Simulation summary

formula; space group; theory; remark; result; lab value
VFeCoRh; I-4m2; r²SCAN; -; "energy above hull 162 meV/atom; cohesive energy 5.05 eV/atom; states at Fermi level 0.68 per eV per atom; unenhanced Sommerfeld coefficient 6.40 mJ/(mol K²); density 8.88 g/cm³"; -
Al4NiRh3; P4/mmm, #123; PBEsol+DMFT; -; electronic heat capacity coefficient γ 9.856 mJ/(mol K²); -
MnCrV6; Amm2, #38; r²SCAN; -; "energy above hull 30 meV/atom; cohesive energy 4.37 eV/atom; states at Fermi level 0.87 per eV per atom; unenhanced Sommerfeld coefficient 16.48 mJ/(mol K²); density 6.61 g/cm³"; -
Sr2Ir4Sn3Bi; P-4m2; r²SCAN; -; "energy above hull 95 meV/atom; cohesive energy 4.85 eV/atom; states at Fermi level 0.49 per eV per atom; unenhanced Sommerfeld coefficient 11.6 mJ/(mol K²); density 11.03 g/cm³; formation energy with spin-orbit coupling -0.402 eV/atom"; -
GaAuPdPt; P4mm, #99; PBEsol+DMFT; -; electronic heat capacity coefficient γ 2.744 mJ/(mol K²); -
Bi2Cu3O8; P21/c; r²SCAN+U; -; "energy above hull 131 meV/atom; states at Fermi level 0.34 per eV per atom; unenhanced Sommerfeld coefficient 10.4 mJ/(mol K²); density 7.51 g/cm³; formation energy with spin-orbit coupling -0.723 eV/atom"; -
Y5AsP4; Immm; r²SCAN; -; "energy above hull 3 meV/atom; cohesive energy 5.56 eV/atom; states at Fermi level 0.07 per eV per atom; unenhanced Sommerfeld coefficient 1.8 mJ/(mol K²); density 4.59 g/cm³"; -
Ta2RhIrBa2F2; P-4m2, #115; PBEsol+DMFT; -; electronic heat capacity coefficient γ 17.144 mJ/(mol K²); -
glassy Mg70Ag15Cu15; -; r²SCAN; a learned potential made the glass; "states at Fermi level 0.26 per eV per atom; bare Sommerfeld coefficient 0.72 ×10⁻⁴ k_B/K per atom"; -
Os8Y3B6; Fmmm, #69; r²SCAN; -; "energy above hull 60 meV/atom; cohesive energy 7.15 eV/atom; states at Fermi level 0.63 per eV per atom; unenhanced Sommerfeld coefficient 25.2 mJ/(mol K²); density 13.35 g/cm³; formation energy with spin-orbit coupling -0.415 eV/atom"; -
Ni2PdCo3; P4/mmm, #123; PBEsol+DMFT; -; electronic heat capacity coefficient γ 190.02 mJ/(mol K²); -
RuO2; P42/mnm; PBEsol+DMFT; -; electronic heat capacity coefficient γ 13.824 mJ/(mol K²); Sommerfeld coefficient 5.13 mJ/(mol K²) (from 1.1 to 10 K, from the heat capacity, on a single crystal)
InCo2Mg6; Immm, #71; r²SCAN; -; "energy above hull 96 meV/atom; cohesive energy 2.41 eV/atom; states at Fermi level 0.39 per eV per atom; unenhanced Sommerfeld coefficient 8.28 mJ/(mol K²); density 3.65 g/cm³"; -
MgZnAlO5B; Pbam, #55; r²SCAN, quasi-harmonic to first order, at constant pressure, with the electrons' part, if any; -; heat capacity at constant pressure at 300 K by r2SCAN 150.3 J/(mol K); -
NiV3Nb2; R-3m, #166; PBEsol+DMFT; -; electronic heat capacity coefficient γ 20.904 mJ/(mol K²); -
AlNi4La2Ge3; P-4m2, #115; r²SCAN; -; "energy above hull 28 meV/atom; cohesive energy 4.86 eV/atom; states at Fermi level 0.68 per eV per atom; unenhanced Sommerfeld coefficient 16.1 mJ/(mol K²); density 7.35 g/cm³"; -